Within r2SCAN+rVV10, Sb2SiO5 in C2/c is found to have a magnetic moment per atom of 0.0 μB per atom.
CuAu(101) on MoC(10−10) (tungsten carbide structure) was studied in r2SCAN+rVV10, where its ideal work of separation equals 2.97 J/m2, its work of adhesion (lesser of the work of separation and twice the metal surface energy) equals 2.81 J/m2, its wetting angle equals 0 ° and its interfacial distance equals 1.82 angstrom.
Within r2SCAN with spin–orbit coupling, Cr2AgAu9 in P4/mmm is found to have a hardness parameter κ of 0.94, a theoretical (BH)_max of 53 kJ/m³ and a spin magnetization of 0.52 T.
Within r2SCAN, N5 Sc4 Ti1 in I4/mmm (remark: without LO-TO splitting) is found to have a highest optical phonon frequency at Γ of 638 cm^-1.
Within r2SCAN, an Er5Si3/Si (100) Schottky contact, with segregated Y is found to have an interfacial energy σ of 0.34 J/m2.
AuInP2 in C2/m was studied in r2SCAN, where its minimum P–P interatomic distance equals 2.22 angstrom, its shortest Au–P distance equals 2.43 angstrom and its shortest In–P distance equals 2.85 angstrom.
Within r2SCAN+rVV10, tetradymite (Bi14Te13S8) in R-3 (absolute temperature 300 K) is found to have a heat-carrier mean free path (median) of 67 nm, a median group velocity v_g of the heat carriers of 1.5 km s⁻¹ and a median lifetime of the phonons responsible for heat conduction of 37 ps.
The (100) face of Cd1 O3 Sn1 in Pnma (5.6 Å slab) was studied in MACE-MPA-0+D3(BJ) (machine-learned potential), where its surface energy σ equals 1.3 J/m2.
ordered In0.75Al0.25Sb in P2/m was studied in SCAN+rVV10, where its electronic density of states near the Fermi level (within about 0.2 eV) equals 0.575 states/eV per atom.
Within r2SCAN, the 99Ru Mössbauer spectrum of Ag2RuF6 in C2/m is found to have a Ru isomer shift δ (vs. Ru metal) of -0.40 mm/s, a ruthenium nuclear quadrupole coupling e²Qq of 1.61 mm/s, a principal component of the electric field gradient at the ruthenium site of 20.8 ×10²¹ V/m² and an EFG asymmetry (Ru) of 0.07.
Within r2SCAN with spin–orbit coupling, free carriers (electrons) in ordered BaTe0.2Se0.8 in Immm is found to have a Seebeck coefficient at room temperature and a carrier concentration of 1e+18 cm⁻³ of -495 μV K⁻¹, a Seebeck coefficient at room temperature and a carrier concentration of 1e+19 cm⁻³ of -299 μV K⁻¹, a Seebeck coefficient at room temperature and a carrier concentration of 1e+20 cm⁻³ of -123 μV K⁻¹ and a Seebeck coefficient at room temperature and a carrier concentration of 1e+21 cm⁻³ of -35 μV K⁻¹.
C12H4B2Br2Cl4 in C2/c was studied in r2SCAN+rVV10, where its occupation n_2p per C atom equals 3.0, its occupation n_1s per H atom equals 0.7, its mean energy of the filled hydrogen 1s states measured from the valence band edge equals -5.59 eV, its occupation n_2p per B atom equals 2.0, its occupation n_4p per Br atom equals 5.2 and its mean energy of the filled bromine 4p states measured from the valence band edge equals -2.00 eV.
C4H8CaO10P2 in P2/c was studied in r2SCAN+rVV10 shifted to the HSE06 gap, where its principal refractive index at 589 nm (axis inclined 34° to c) equals 1.55, its principal refractive index at 589 nm (50° from a) equals 1.63 and its n (E ∥ b, λ = 589 nm) equals 1.65.
Mg2 Zn1 Zr1 in Pmma was studied in r2SCAN, where its cell volume per atom equals 20 Å3/atom.
Be1 Se1 in P-3m1 was studied in LDA, where its cell volume per atom equals 17 Å3/atom.
a SiO2 (110) (I-42d)/monoclinic TiS3 (001) stack was studied in r2SCAN+rVV10, where its minimum distance across the interface d_min equals 1.97 angstrom.
Within r2SCAN+rVV10, a cubic LaSe (100)/cubic TiN (100) stack, fit 2 is found to have an ideal work of separation of 0.960 J/m2, a minimum distance across the interface d_min of 2.51 angstrom and a contact potential difference Φ(LaSe) − Φ(TiN) of -0.461 eV.
SrSc7In7HfF48 in P1 was studied in r2SCAN0, where its ΔE_f equals -3.7 eV atom⁻¹.
CsYSeS in P63mc was studied in r2SCAN+rVV10, where its mean energy of the filled sulfur 3p states measured from the valence band edge equals -1.69 eV.
BaSr3Ag4Sb4 in C2/m was studied in r2SCAN, where its mean bond length between the Ag site and its 3 nearest neighbours equals 2.773 angstrom.
Rh7 Sc1 in Fm-3m was studied in r2SCAN, where its reflectivity (450 nm) equals 68 %, its reflectivity (550 nm) equals 78 %, its reflectivity (633 nm) equals 80 % and its reflectivity (650 nm) equals 80 %.
Within r2SCAN, Mg1 Mn1 Se2 in P4/mmm (m/n superlattice, m = 3, n = 3) (remark: not the ground state) is found to have a crystallographic density D_x of 4.818 g/cc, a mean distance to the closest neighbouring atom of 2.730 angstrom, a unit-cell parameter a of 3.866 angstrom, a c lattice constant of 16.41 angstrom, an average nearest-neighbor distance around Mg (CN = 6) of 2.735 angstrom and an average nearest-neighbor distance around Mn (CN = 6) of 2.733 angstrom.
kawazulite (Bi2Te2Se) was studied in HSE06, where its calculated smallest direct gap equals 0.72 eV. In experiments on it, the band gap is 0.28 eV (kawazulite, rhombohedral tetradymite-type, 295 K, infrared transmission).
La2 Ni1 Rh1 in P2_1/m was studied in r2SCAN, where its average QTAIM charge of La equals 1.22 e, its average QTAIM charge of Ni equals -1.01 e and its average QTAIM charge of Rh equals -1.44 e.